Calculated properties

r²SCAN predicts that LiMn2As2 [I4/mmm] has a volume of 19 Å3/atom. r2SCAN+U+rVV10 predicts that the nickel manganese chloride NiMn2Cl6 [P-1, triclinic] has a volume of 21 Å3/atom. PBEsol predicts that zinc-blende Si0.5Ge0.5 (-1% (001) biaxial strain) has a volume of 21 Å3/atom. r²SCAN predicts that ThNF [F-43m, cubic] has a volume of 15 Å3/atom. r²SCAN predicts that the barium yttrium indium oxide Ba2YInO5 [Ima2, orthorhombic] has a volume of 18 Å3/atom. r²SCAN gives filled skutterudite LaOs4P12 [Im-3, cubic] a volume of 16 Å3/atom. r2SCANh predicts that the lead zinc tungsten oxide Pb2ZnWO6 [Pnma, orthorhombic] has a volume of 13 Å3/atom. r2SCAN+rVV10 gives the yttrium silver sulfide YAgS2 [R-3m, rhombohedral] a volume of 21 Å3/atom. LDA gives RuCuAl2 [P4/mmm] a volume of 13 Å3/atom. r2SCAN+rVV10 gives the lithium bismuth oxide LiBiO2 [P4/nmm, tetragonal] a volume of 14 Å3/atom. In the lab, LiBiO2 (Ibam) shows a volume of 14.51 Å³/atom (diffraction). r²SCAN gives Na8(HPO4)(PO4)2 [Pmn21] a volume of 13 Å3/atom. LDA gives D022 VAl3 [I4/mmm, tetragonal] a volume of 14 Å3/atom. r²SCAN predicts that Ta2CN [R-3m] has a volume of 11 Å3/atom. r2SCAN+rVV10 gives SmZn5 [P6/mmm] a volume of 17 Å3/atom. In the lab, it shows a volume of 17.68 Å³/atom (diffraction). r2SCAN+rVV10 predicts that the cadmium platinum sulfide Cd2PtS4 [Cmmm, orthorhombic] has a volume of 22 Å3/atom. r2SCAN+rVV10 predicts that H2TeO4 [P21/c, monoclinic] has a volume of 9 Å3/atom. revPBE gives 2H-CuScO2 a volume of 13 Å3/atom. Experiment gives it a volume of 12.78 Å³/atom (11 K, diffraction). r²SCAN gives Zr2Co2In [P4/mbm] (no spin) a volume of 17 Å3/atom. MACE-MPA-0 (machine-learned potential) gives the sodium oxide Na2O [Pnma, orthorhombic] a volume of 14 Å3/atom. In experiments on Na2O (Fm-3m), the volume is 14.25 Å³/atom (diffraction). PBEsol predicts that ordered W0.375Mo0.625N [P-6m2, hexagonal] (-2.25% (0001) biaxial strain) has a volume of 10 Å3/atom. r²SCAN predicts that MnNiP [Pnma] has a volume of 12 Å3/atom. PBE gives B2 CoAl a volume of 12 Å3/atom. PET-MAD-S 1.6 (machine-learned potential) predicts that the potassium tantalum oxide KTaO3 [Pm-3m, cubic] (+1.5% (001) biaxial strain) has a volume of 13 Å3/atom. When unstrained KTaO3 (Pm-3m) is measured, the volume is 12.69 Å³/atom (298 K, diffraction). r2SCAN+rVV10 gives LiTiP2Se6 [R3, rhombohedral] a volume of 23 Å3/atom. r2SCAN+rVV10 predicts that Cs2AgTaS4 [F222] has a volume of 32 Å3/atom. In experiments on Cs2AgTaS4 (Fddd), the volume is 32.40 Å³/atom (diffraction). r²SCAN predicts that the Gd-Ni-Pb compound Gd2Ni2Pb [P4/mbm, tetragonal] has a volume of 21 Å3/atom. r2SCAN+rVV10 gives cubic Rb2GeF6 [Fm-3m] a volume of 16 Å3/atom. Experiment gives Rb2GeF6 (P63mc) a volume of 16.35 Å³/atom (diffraction). r²SCAN predicts that the potassium platinum arsenide K2PtAs2 [Cmcm, orthorhombic] has a volume of 28 Å3/atom. r2SCAN+rVV10 gives CaSb2O4 [R-3m, rhombohedral] a volume of 17 Å3/atom. r²SCAN gives the hafnium zirconium oxide HfZr2O6 [I41/amd, tetragonal] a volume of 14 Å3/atom. r²SCAN predicts that Ga3AsP2 [I-4m2, tetragonal] has a volume of 21 Å3/atom. PBE gives rock-salt BaS a volume of 33 Å3/atom. Experiment gives it a volume of 32.58 Å³/atom (diffraction).